{"formula": "orthorhombic Fe₂AuF₃", "sg": "Imm2, orthorhombic", "xc": "r2SCAN+U", "maximum local magnetic moment [μ_B]": 3.37, "saturation magnetization [T]": 0.00, "E(lowest non-FM order) − E(FM) [meV per magnetic atom]": -17}
{"formula": "orthorhombic EuCuCl₄", "sg": "Fddd, orthorhombic", "xc": "r2SCAN+rVV10", "maximum local magnetic moment [μ_B]": 6.53, "saturation magnetization [T]": 0.47, "magnitude of the spin polarisation P at the Fermi energy [%]": 100}
{"formula": "triclinic Fe₄Br₂Cl₁₃", "sg": "P1, triclinic", "xc": "r2SCAN+rVV10", "maximum local magnetic moment [μ_B]": 3.97, "saturation magnetization [T]": 0.00, "magnitude of the spin polarisation P at the Fermi energy [%]": 0.0, "E(lowest non-FM order) − E(FM) [meV per magnetic atom]": -4}
{"formula": "trigonal Cs₂NbVBr₆", "sg": "P3̄m1, trigonal", "xc": "r2SCAN+rVV10", "maximum local magnetic moment [μ_B]": 2.59, "saturation magnetization [T]": 0.22}
{"formula": "monoclinic FeBr₂·2H₂O", "sg": "Cm, monoclinic", "xc": "r2SCAN+U+rVV10", "maximum local magnetic moment [μ_B]": 3.41, "saturation magnetization [T]": 0.00, "E(lowest non-FM order) − E(FM) [meV per magnetic atom]": -32.5}
{"formula": "orthorhombic Sc₂Hf", "sg": "Cmcm, orthorhombic", "xc": "r2SCAN", "maximum local magnetic moment [μ_B]": 0.19, "saturation magnetization [T]": 0.10, "magnitude of the spin polarisation P at the Fermi energy [%]": 27, "E(lowest non-FM order) − E(FM) [meV per magnetic atom]": 6}
{"formula": "rhombohedral NiFe₂TcO₆", "sg": "R3, rhombohedral", "xc": "r2SCAN+U", "maximum local magnetic moment [μ_B]": 3.91, "saturation magnetization [T]": 0.11, "E(lowest non-FM order) − E(FM) [meV per magnetic atom]": -218}
{"formula": "spinel CuTi₂S₄", "xc": "r2SCAN+rVV10", "maximum local magnetic moment [μ_B]": 0.30, "saturation magnetization [T]": 0.07, "magnitude of the spin polarisation P at the Fermi energy [%]": 53, "E(lowest non-FM order) − E(FM) [meV per magnetic atom]": 5}
{"formula": "cubic UB₆", "sg": "Pm3̄m, cubic", "xc": "PBE", "maximum local magnetic moment [μ_B]": 2.19, "saturation magnetization [T]": 0.00, "magnitude of the spin polarisation P at the Fermi energy [%]": 0.0, "E(lowest non-FM order) − E(FM) [meV per magnetic atom]": -132}
{"formula": "rhombohedral EuO(OH)", "sg": "R3̄m, rhombohedral", "xc": "r2SCAN", "maximum local magnetic moment [μ_B]": 5.93, "saturation magnetization [T]": 1.41, "E(lowest non-FM order) − E(FM) [meV per magnetic atom]": 0.0}
{"formula": "tetragonal Mn₄TlP₃", "sg": "P4/mmm, tetragonal", "xc": "r2SCAN", "maximum local magnetic moment [μ_B]": 3.72, "saturation magnetization [T]": 0.00, "E(lowest non-FM order) − E(FM) [meV per magnetic atom]": -269}
{"formula": "monoclinic Cr₃V₂O₁₀", "sg": "Cm, monoclinic", "xc": "r2SCAN+U", "maximum local magnetic moment [μ_B]": 2.24, "saturation magnetization [T]": 0.64, "E(lowest non-FM order) − E(FM) [meV per magnetic atom]": 4}
{"formula": "tetragonal LiMg₆CrO₈", "sg": "P4/mmm, tetragonal", "xc": "r2SCAN+U", "maximum local magnetic moment [μ_B]": 2.46, "saturation magnetization [T]": 0.00, "E(lowest non-FM order) − E(FM) [meV per magnetic atom]": -49}
{"formula": "ZrFe6Ge6", "sg": "P6/mmm", "observed": "ordered moment = 1.96 μB (for Fe, 2 K, powder neutron diffraction)", "xc": "r2SCAN", "maximum local magnetic moment [μ_B]": 2.54, "saturation magnetization [T]": 0.00, "magnitude of the spin polarisation P at the Fermi energy [%]": 0.0, "E(lowest non-FM order) − E(FM) [meV per magnetic atom]": -33}
{"formula": "Sr2CoMnO5", "sg": "Ima2", "xc": "r2SCAN+U", "maximum local magnetic moment [μ_B]": 3.23, "saturation magnetization [T]": 0.00, "E(lowest non-FM order) − E(FM) [meV per magnetic atom]": -95}
{"formula": "Ra2FePdO6", "sg": "P2/c", "xc": "r2SCAN+U", "maximum local magnetic moment [μ_B]": 3.24, "saturation magnetization [T]": 0.00, "E(lowest non-FM order) − E(FM) [meV per magnetic atom]": -84}